Simulation summary

PN2H [P212121] by r2SCAN + SOC → SOC-corrected r2SCAN band gap 5.40 eV
CdSnBr4 (cadmium tin bromide) [C2/m] by r2SCAN + SOC → SOC-corrected r2SCAN band gap 2.44 eV
CsZnSb (cesium zinc antimonide) [I4/mmm] by r2SCAN+rVV10 → formation energy per atom -0.3 eV/atom
Cr3As7 (chromium arsenide) [Im-3m], double counting: fixed, bands: pbesol, kelvin: 600 by PBEsol+DMFT at 600 K with a fixed double counting → proportion of states on the magnetic ions at the poorer edge of the DMFT band gap, defined as 0 if the gap is absent or set by a broad band 0.00 %
Ag5In2F12 [C2/m] by r2SCAN (remark: has imaginary modes; without LO-TO splitting) → maximum zone-center phonon frequency (no LO-TO splitting) 494 cm⁻¹
In2S3 (indium sulfide) [P21/m], (010) face, 13.6 Å thick film by HISS → surface electron affinity χ 4.2 eV
VSiP [C2/m] by r2SCAN → average atomic basin volume of vanadium from Bader analysis 9.1 Å³, average atomic basin volume of silicon from Bader analysis 13.2 Å³, average atomic basin volume of phosphorus from Bader analysis 14.5 Å³
AgSb5 (silver antimonide) [Cmmm] by r2SCAN+rVV10 → density of states at the Fermi level 0.37 per eV per atom
Sr-Pt-Zn-Ga compound Sr2Pt3ZnGa4 [P-4m2] by r2SCAN → density 9.23 g/cm³
4H-SiC, pair made of Ga at the Si position and vanadium at the Si position by HSE06 → (0/−) defect level above the top of the valence band 1.56 eV, (0/−) defect level below the bottom of the conduction band 1.58 eV, (−/2−) defect level above the top of the valence band 2.58 eV, (−/2−) defect level below the bottom of the conduction band 0.56 eV
Sr-Au-Al compound SrAu2Al2 [I4/mmm] by r2SCAN → first-neighbor distance r(Au–Al) 2.60 angstrom, first-neighbor distance r(Sr–Au) 3.45 angstrom
PbTi2O6 (lead titanium oxide) [C2/m] by r2SCAN → compression modulus 160 GPa
Hf2ZnN (hafnium zinc nitride) [Cmcm] by r2SCAN → C11 309 GPa, C12 98.9 GPa, C13 84.2 GPa, C22 276 GPa, C23 71.9 GPa, C33 389 GPa
YSbO3 [R3m] by MACE-MPA-0 (machine-learned potential) → elastic stiffness c44 18.32 GPa, Voigt-Reuss-Hill Poisson ratio ν_VRH 0.332, longitudinal wave velocity of the polycrystalline aggregate 4.791 km/s, polycrystalline transverse sound velocity 2.401 km/s, Debye temperature from elastic wave velocities 303.8 K
Mg-Ir-Bi compound Mg6IrBi2 [P-62m] by r2SCAN → formation energy per atom -0.3 eV/atom
Cs3NaU2Se6 (cesium sodium uranium selenide) [C2/m] by r2SCAN+rVV10 → density of states at the Fermi level 0.18 per eV per atom
Sc4C2O [R-3m] by r2SCAN → interband contribution to ε2 at 0.5 eV 12, interband contribution to ε2 at 0.75 eV 19, interband contribution to ε2 at 1 eV 14, interband contribution to ε2 at 1.25 eV 6.6, interband contribution to ε2 at 1.5 eV 5.7, interband contribution to ε2 at 2 eV 5.6
FeGa2S4 (iron gallium sulfide) [I-4] by r2SCAN → first-neighbor distance r(Ga–S) 2.28 angstrom, first-neighbor distance r(Fe–S) 2.34 angstrom
Na4AgF5 (sodium silver fluoride) [Immm], interstitial H, at the defect's most favorable μ limit by r2SCAN with HSE06 band edges → formation energy for EF in the middle of the band gap 2.77 eV
RbGaH2 (rubidium gallium hydride) [Pnma], at T = 300 K by r2SCAN → median speed of the phonons responsible for heat conduction along the easiest heat-flow direction 1.6 km/s, median heat-carrier lifetime in the most thermally conductive direction 4.9 ps
InCl (indium chloride) [P-43m] by r2SCAN → cell volume per atom 33 Å³/atom; vs experimental value: InCl (P213): volume 29.56 Å³/atom (diffraction)
In-Ga-Bi compound In4Ga2Bi3 [P-1] by r2SCAN+rVV10 → cell volume per atom 27 Å³/atom
melonite (NiTe2) by PBE0 → net spin moment 0.1 μB per atom
Sr2Bi2O5 (strontium bismuth oxide) [P21/m], (100) face by the study of adsorption in HSE06+D4 (starting from r2SCAN's structures) → HSE06+D4 adsorption energy of hydrogen 0.58 eV